Compound & Space group & Theory & Remark & Enthalpy of formation [eV atom⁻¹] & measured \\
\hline
NbRuNiAl & F$\bar{4}$3m, cubic & PET-OMat-S (machine-learned potential) & - & -0.42 & - \\
CsNdIr$_{4}$Si$_{4}$ & P4mm, tetragonal & DFT-r2SCAN & - & -0.72 & - \\
Hf$_{2}$WPd & P4/mmm, tetragonal & DFT-HSE06 & - & -0.37 & - \\
NbNi3 & P63/mmc & DFT-HSE06 & doubtful: it includes the strain energy of another functional's geometry & -0.22 & NbNi3 (Pmmn): formation enthalpy -130 kJ/mol, or -0.33 eV per atom (by calorimetry) \\
FeCrW$_{2}$N$_{4}$ & P2$_{1}$/m, monoclinic & DFT-r2SCAN & - & -0.51 & - \\
Sc$_{3}$HfCu$_{4}$ & R$\bar{3}$m, rhombohedral & DFT-r2SCAN & - & -0.22 & - \\
La2AlSn8 & P4/mmm & DFT-r2SCAN & - & -0.31 & - \\
PbNi$_{2}$F$_{6}$ & P$\bar{3}$1m, trigonal & DFT-HSE06 & doubtful: it includes the strain energy of another functional's geometry & -2.48 & - \\
LaAg12 & I4/mmm & DFT-r2SCAN & - & -0.07 & - \\
Sr2GaSi3 & Fmmm & DFT-r2SCAN & - & -0.46 & - \\
CaHfRuO$_{6}$ & P$\bar{3}$1c, trigonal & DFT-r2SCAN & - & -2.37 & - \\
Ca3SiN & Pm-3m & DFT-r2SCAN & - & -0.75 & - \\
TiV$_{2}$SiC$_{4}$ & Pmm2, orthorhombic & DFT-PBEsol & - & 0.06 & - \\
BiFe$_{2}$O$_{5}$ & Pbam, orthorhombic & r2SCAN+U & - & -1.47 & - \\
Cr5O12 & Pbcn & DFT-HSE06 & - & -1.63 & formation enthalpy -2935.1 kJ/mol (298 K) \\
MnC2O4·3H2O & Pcca & r2SCAN+U+rVV10 & - & -1.28 & - \\